Computed values

r²SCAN gives La2MgTiO6 (P2_1/c, No. 14) an energy of formation of -3.6 eV/atom. PET-OMat-S (machine-learned potential) gives SmCuGe (Cmcm) an energy of formation of -0.7 eV/atom. r²SCAN gives CoPdGa2 (P4/mmm, No. 123) an energy of formation of -0.4 eV/atom. r²SCAN gives NaTaO2 (P-6m2, No. 187) an energy of formation of -2.4 eV/atom. r²SCAN+rVV10 predicts that Rb5KO3 (P2/m) has an energy of formation of -1.1 eV/atom. r²SCAN+rVV10 predicts that TlYTe4 (P4/nbm) has an energy of formation of -0.8 eV/atom. r²SCAN gives NpGe3 (Pm-3m, No. 221) an energy of formation of -0.3 eV/atom. In the lab, Ba2TiO4 (P21/c) shows a formation enthalpy of -3.321 eV per atom. PBEsol gives Ba2TiO4 (P21/c) an energy of formation of -3.1 eV/atom. RPBE gives CeMoO4Cl (Pc, No. 7) an energy of formation of -2.4 eV/atom. r²SCAN+U predicts that Zn2Fe(PO4)2 (P-1, No. 2) has an energy of formation of -2.2 eV/atom. MS2 predicts that TlAlPAs (R3m, No. 160) (remark: doubtful: it includes the strain energy of another functional's geometry) has an energy of formation of -0.2 eV/atom. r²SCAN gives Y2In2Al (P4/mbm, No. 127) an energy of formation of -0.5 eV/atom.